## HgZnTe2 [Pna2_1], (100) surface plane, d_slab = 7.7 Å
EV93 results
surface IP: 4.77 eV

## Mn2Ge [P6_3/mmc]
r²SCAN results
shear modulus G: 44.4 GPa
Young's modulus: 114 GPa
Poisson's ratio (μ): 0.28
density ρ: 7.00 g/cm³
B: 86.6 GPa
universal anisotropy index A^U: 0.79

## CsPN2 [Cmce], temperature: 300
Boltzmann equation in r2SCAN results
r2SCAN BTE lattice thermal conductivity at room temperature, averaged over x, y and z: 5.37 W/(m·K)
κ_lat along the lowest-conductivity axis (T = 300 K, BTE, r²SCAN): 0.64 W/(m·K)
κ_L,max/κ_L,min at room temperature (r2SCAN, BTE): 13.29
r2SCAN BTE mode-averaged phonon linewidth normalized by frequency at room temperature: 1.92 %
wave-like tunneling fraction of the lattice thermal conductivity at room temperature from the Boltzmann transport equation with r2SCAN: 4.25 %

## MgCrF5 [Immm]
r2SCAN+U results
average Bader volume of Mg: 5.2 Å³
average Bader volume of Cr: 7.2 Å³
average Bader volume of F: 15.0 Å³

## Ga2S2Se [Cc], -1% biaxial strain in the (001) plane
r²SCAN results
minimum optical phonon frequency ω_min at the Γ point (imaginary modes negative): 65.20 1/cm

## In2GaAs3 [I-4m2], free holes
HSE06+SOC results
peak relaxation-time-normalized power factor at room temperature: 7.4 ×10¹⁰ W/(m K² s)
peak relaxation-time-normalized power factor at 600 K: 25 ×10¹⁰ W/(m K² s)
peak relaxation-time-normalized power factor at 900 K: 47 ×10¹⁰ W/(m K² s)

## Cu4In3AlSe8 [P1]
r²SCAN results
r2SCAN gap without SOC: 0.32 eV
observed: CuIn0.75Al0.25Se2 (alloy, I-42d): band gap = 1.2 eV (film, optical transmission)

## HfZrC2 [R-3m]
r²SCAN results
plasma energy ħω_p: 3.52 eV
r.m.s. Fermi speed: 7.06 ×10⁵ m/s
product of electrical resistivity ρ and carrier mean free path λ: 29.7 ×10⁻¹⁶ Ω m²
min. plasma freq.: 3.52 eV
highest plasma frequency ω_p in any direction: 3.53 eV
ρλ along the most favorable axis: 29.5 ×10⁻¹⁶ Ω m²